First-principles data

r²SCAN run on SnSc₂P (Cmcm) finished: K0 = 84 GPa
r²SCAN run on K₄Na₂Pd(HIO₆)₂·8H₂O (P1̄) finished: K0 = 36 GPa
r²SCAN run on MgCd2P2 (P-3m1) finished: K0 = 66 GPa
r2SCAN+U run on Fe3OF5 (Cmmm) finished: K0 = 123 GPa
HSE06+D3 run on D024 Ni₃Ti finished: K0 = 240 GPa
r²SCAN run on BaMg2Ag4 (I4/mmm) finished: K0 = 52 GPa
r2SCAN+rVV10 run on NaBC6H3F5 (P21) finished: K0 = 18 GPa
r²SCAN run on MgY₈ (Fmmm) finished: K0 = 39 GPa
r²SCAN run on Pt₂CaSr₇O₁₂ (R32) finished: K0 = 109 GPa
r2SCAN+U run on NiSrLiF₆ (P3̄1c) finished: K0 = 63 GPa
r²SCAN run on Ge₅RuO₁₂ (Cmmm) finished: K0 = 254 GPa
r2SCAN+rVV10 run on Y₆Si₂SbTe₃ (C2/m) finished: K0 = 66 GPa
r²SCAN run on cubic perovskite EuLiH₃ finished: K0 = 49 GPa
r²SCAN run on Zr4PtGa3 (Pmm2) finished: K0 = 133 GPa
PBEsol run on Sc4Sb2PTe (P4/mmm) finished: K0 = 79 GPa
SevenNet-l3i5 (machine-learned potential) run on Ga₂Sr₃O₆ (I4/mmm) finished: K0 = 109 GPa
r2SCAN+rVV10 run on La₈SiTe₄S₃ (R3̄m) finished: K0 = 67 GPa
r²SCAN run on CrCu₃Te₄ (P4̄3m) finished: K0 = 30 GPa
r²SCAN run on NaCaBr3Cl2 (Pnma) finished: K0 = 11 GPa
r²SCAN run on thorium sesquisulfide (Pnma) finished: K0 = 99 GPa
r²SCAN run on Hf₅CaO₁₁ (Cmcm) finished: K0 = 160 GPa
HSE06 run on Zn₂MgAs₂ (P3̄m1) finished: K0 = 67 GPa
r2SCANh run on skutterudite Ru₄LaSb₁₂ finished: K0 = 109 GPa [experiment: bulk modulus = 98 GPa]
r²SCAN run on CuAuSrGe₂ (I4̄m2) finished: K0 = 80 GPa